- orthorhombic InGa3As4 (space group Amm2): DFT-PBEsol volume 24.0 Å³/atom
- tetragonal Pt2AgSn (space group P4/mmm): DFT (r2SCAN) volume 16.9 Å³/atom
- orthorhombic ScCuSi (space group Cmcm): PET-OMat-S (machine-learned potential) volume 15.9 Å³/atom
- Ca2MoO5 (space group C2), -2.25% biaxial strain in the (001) plane: hybrid DFT (HSE06) volume 14.7 Å³/atom
- Ba(VO)2(PO4)2 (space group P21/c): r2SCAN+U volume 13.1 Å³/atom; vs experiment: volume = 13.01 Å³/atom (diffraction)
- triclinic C15H12BrNO2S (space group P-1): r2SCAN+rVV10 volume 10.5 Å³/atom
- TiRu4Ge3 (space group I4/mmm): BEEF-vdW volume 14.1 Å³/atom
- monoclinic La2IrAgAl (space group P2_1/m): DFT (r2SCAN) volume 24.8 Å³/atom
- tetragonal FeZn2 (space group I4/mmm): DFT (r2SCAN) volume 13.1 Å³/atom
- tetragonal La2IrAl8 (space group P4/mmm): DFT (r2SCAN) volume 20.3 Å³/atom
- rock-salt GaTe, at a pressure of 4 GPa: HISS volume 23.3 Å³/atom; vs experiment: GaTe (C2/m) at ambient pressure: volume = 29.94 Å³/atom (diffraction)
- tetragonal Nb4W5 (space group I4/mmm): DFT (r2SCAN) volume 16.7 Å³/atom
- hexagonal Li3As (space group P6_3/mmc): PET-MAD-S 1.6+D3(BJ) (machine-learned potential) volume 15.3 Å³/atom; vs experiment: volume = 16.27 Å³/atom (diffraction)
- orthorhombic GeSi2 (space group Imma), biaxially strained by -2% in the (001) plane: DFT (r2SCAN) volume 20.4 Å³/atom
- trigonal Be2GaC (space group P-3m1): DFT (r2SCAN) volume 10.0 Å³/atom
- MoPt2-type VPt2: PET-MAD-S 1.6 (machine-learned potential) volume 14.4 Å³/atom; vs experiment: volume = 14.39 Å³/atom (diffraction)
- monoclinic Ca2RhZnO6 (space group C2/m), at a pressure of 10 GPa: DFT-PBEsol volume 10.7 Å³/atom
- tetragonal InGa2Te4 (space group P-42m): r2SCAN+rVV10 volume 32.9 Å³/atom
- tetragonal Hf2TiVMo8 (space group P-4m2): DFT (r2SCAN) volume 17.2 Å³/atom
- monoclinic BiRhRuO6 (space group Pc), spin-unpolarized: r2SCAN+rVV10 volume 11.5 Å³/atom
- rhombohedral GeSiC2 (space group R3m): r2SCAN+rVV10 volume 11.6 Å³/atom
- KBa2CaHf3TaO12 (space group P1): DFT (r2SCAN) volume 13.9 Å³/atom
- Hg3S2Se (space group R3m): Stillinger-Weber (force field) volume 26.1 Å³/atom
- Cm2Zr2O7 (space group Fd-3m): DFT (r2SCAN) volume 13.8 Å³/atom